{"compound": "orthorhombic Ti3Nb2Ir", "space_group": "Cmmm", "method": "DFT-r2SCAN", "cell volume per atom [Å³ per atom]": 16.4}
{"compound": "orthorhombic CdAlSbTe", "space_group": "Pmn21", "method": "r²SCAN+rVV10", "cell volume per atom [Å³ per atom]": 31.6}
{"compound": "α-CuInSe2", "system": "+1.6% strain applied along the [110] axis", "method": "PET-MAD-S 1.6 (machine-learned potential)", "cell volume per atom [Å³ per atom]": 24.7, "measured": "unstrained CuInSe2 (I-42d): volume 24.29 Å³/atom (diffraction)"}
{"compound": "tetragonal Mg2Ni4C", "space_group": "I41/amd", "method": "DFT-r2SCAN", "cell volume per atom [Å³ per atom]": 11.6}
{"compound": "Zn4TeS3", "space_group": "P63mc", "method": "DFT-r2SCAN", "cell volume per atom [Å³ per atom]": 21.6}
{"compound": "orthorhombic ordered Ta0.5Nb0.5N", "space_group": "Pmma", "system": "1/1 superlattice", "method": "PET-OMat-S (machine-learned potential)", "cell volume per atom [Å³ per atom]": 10.8}
{"compound": "rhombohedral MgGaTi(PO4)3", "space_group": "R3c", "method": "r²SCAN+U", "cell volume per atom [Å³ per atom]": 11.8}
{"compound": "cubic HfAuAgZn", "space_group": "F-43m", "method": "WC", "cell volume per atom [Å³ per atom]": 16.9}
{"compound": "orthorhombic PdPtNi4B2", "space_group": "Amm2", "system": "(001)-plane biaxial strain: +0.8%", "method": "DFT-r2SCAN", "cell volume per atom [Å³ per atom]": 10.4}
{"compound": "In6N5As", "space_group": "P31m", "system": "-1.6% uniaxial strain along [11-20]", "method": "DFT-PBEsol", "cell volume per atom [Å³ per atom]": 17.0}
{"compound": "κ-Fe3AlC", "space_group": "Pm-3m", "method": "DFT-PBEsol", "cell volume per atom [Å³ per atom]": 10.1}
{"compound": "orthorhombic In4AlP4Sb", "space_group": "Imm2", "system": "+0.75% strain applied along the [010] axis", "method": "GFN1-xTB (tight binding)", "cell volume per atom [Å³ per atom]": 26.5}